Computed values

Compound  Space group  Case  Theory  Remark  Result  measured
BaPdCuSn2  I-4m2  -  DFT-r2SCAN  -  unscreened free-carrier plasma energy ħω_p 4.77 eV; minimum unscreened ħω_p over polarizations 4.61 eV; lowest bulk plasmon energy 11.60 eV; LSPR quality factor −ε′/ε″ (λ = 633 nm) 0.11; percentage of solar radiation absorbed by an opaque slab 45 %; visible transmittance T_vis at a film thickness of 10 nm 38 %  -
SrAuF6  C2/m  -  DFT-r2SCAN  -  per-atom electron population of the occupied Au(5d) states 8.3; occupied Au 5d band center relative to the valence band maximum -4.89 eV; per-atom electron population of the occupied F(2p) states 5.6; occupied F 2p band center relative to the valence band maximum -3.39 eV  -
ordered Hg0.75Cd0.25Se  R3m  -  PET-OMat-S (machine-learned potential)  -  softest optical mode frequency at q = 0 (negative if unstable) 20.32 cm⁻¹  -
Nb6P2N  C2/m  -  DFT-r2SCAN  -  interband contribution to ε2 at 3 eV 19; interband contribution to ε2 at 5 eV 11  -
Y3Co4Ga4  I-43m  -  DFT-r2SCAN  -  closest Co–Ga contact distance 2.29 Å; closest Y–Ga contact distance 3.00 Å  -
BaSrAuN  Cmcm  (001) facet  DFT-r2SCAN  -  γ_surf 0.46 J/m^2  -
h-boron nitride  -  -  GW (G0W0 from r2SCAN)  -  calculated min. direct gap 6.79 eV; Z(VBM) 0.80; quasiparticle residue at the bottom of the conduction band 0.84  BN (hexagonal (layered), P63/mmc): smallest direct gap 6.42 eV (film, 300 K, photocurrent excitation spectroscopy)
EuCo2P2  I4/mmm  -  DFT-r2SCAN  -  volume per atom 15.4 A^3/atom  -
WMoNiP3  C2/m  -  DFT-r2SCAN  -  W 5d PDOS at EF (states/eV/W atom) 0.70; Mo 4d PDOS at EF (states/eV/Mo atom) 0.58; Ni 3d PDOS at EF (states/eV/Ni atom) 0.48; P 3p PDOS at EF (states/eV/P atom) 0.18  -
CaAgNiF6  C2/c  -  r2SCAN+U shifted to the HSE06 gap  -  calculated onset energy in excess of the band gap Eg 0.11 eV; photon energy hν at the 10 per micron onset of direct absorption 2.21 eV; direct absorption coefficient at 589 nm 8.1 per μm; maximum theoretical PV efficiency for a 0.5-micrometer-thick absorber (direct absorption only) 21.7 %  -
ordered AgAl0.5Ga0.5Se2  I-4  -  PET-OMAD-S (machine-learned potential)  -  volume per atom 24.2 A^3/atom  -
HgBe2S2Se  R3m  -  r2SCAN+D3(BJ)-ATM  -  ΔEf -0.71 eV per atom  -
largely disordered AuZr/a-ZrO2, with 7 O/nm² at the interface  -  -  r2SCAN with HSE06 band edges  a learned potential made the glass; doubtful  hole Schottky barrier 4.068 eV  -
BaSrGa  C2/m  -  DFT-r2SCAN  -  maximum ρλ over the transport axes 39.3 ×10⁻¹⁶ Ω m²; spin polarization P of the electric current 4 %  -
WP  I41md  -  DFT (LDA)  -  DOS within ~0.2 eV of EF 0.545 states/eV per atom; average band velocity magnitude at EF 4.690 10⁵ m/s  -
Y6PtSe5  C2/m  -  DFT-HSE06  -  calculated bandgap energy 0.00 eV  -
ordered CuGaSe0.5S1.5  C2  at 300 kelvin  DFT-r2SCAN  -  third-order force as a percentage of the second-order force for classical thermal displacements 21; percent 4-phonon contribution to τ⁻¹ of heat-carrying phonons 12; percentage of lattice thermal conductivity from wave-like tunnelling 1  -
CaPt3O6  Cmmm  -  r2SCAN with spin–orbit coupling  The undoped crystal's own electrons and holes change the coefficient by 10 μV/K or more up to 10¹⁸ per cm³ at 300 K, up to 10²⁰ at 600 K and up to 10²⁰ at 900 K, and the second set's often at heavier doping and lower temperature too. Those values hang on the gap, and on giving electrons and holes the same relaxation time. r2SCAN usually makes a gap too narrow. HSE06 gives these bands a gap of 1.02 eV  intrinsic Seebeck coefficient at 300 K 343 μV K⁻¹; intrinsic Seebeck coefficient at 600 K 208 μV K⁻¹; intrinsic Seebeck coefficient at 900 K 150 μV K⁻¹  -
iron dititanate (FeTi2O5)  C2/c  -  r2SCAN+U  -  Néel temperature 18 K; mean-field critical temperature 46 K; ΘCW -40 K; energy width of the spin-wave spectrum 6.5 meV; maximum spin wave speed c_max 3.0 km s⁻¹; lowest magnon velocity 0.77 km s⁻¹  FeTi2O5 (Cmcm): Néel temperature 41.8 K (with Fe and Ti partly mixed on their sites, by muon-spin rotation, on single crystals)
Ti4RhPt3  Pm  -  DFT-r2SCAN  -  C46 2.2 GPa  -
TiMnIr2  P4/mmm  -  DFT-r2SCAN  -  principal component of the electric field gradient at the titanium site -1.22 ×10²¹ V/m²; quadrupole asymmetry parameter for titanium 0.06; abs(CQ) for Ti 7.30 MHz; highest pure quadrupole resonance frequency of titanium 1.56 MHz; principal component of the electric field gradient at the manganese site 1.03 ×10²¹ V/m²; quadrupole asymmetry parameter for manganese 0.01  -
Rb2TeSe2  Cmc21  at 300 kelvin  r2SCAN+rVV10  -  lattice thermal conductivity κL of an individual 100 nm crystallite along the a axis 0.64 W m-1 K-1; intragrain lattice thermal conductivity along b for a grain size of 100 nm 0.41 W m-1 K-1; lattice thermal conductivity along the c axis within a single 100 nm grain 0.62 W m-1 K-1  -
PtPdGe  P4/nmm  -  PBEsol+DMFT  -  calculated bandgap energy 0.00 eV  -
ZnBeTe2  P-4m2  -  r2SCAN with spin–orbit coupling  -  undoped electrical conductivity over relaxation time along the a axis at 900 K 4.9e-05 ×10¹⁸ per Ω m s; c-axis electrical conductivity per relaxation time σ/τ of the undoped material at 900 K 6.1e-05 ×10¹⁸ per Ω m s  -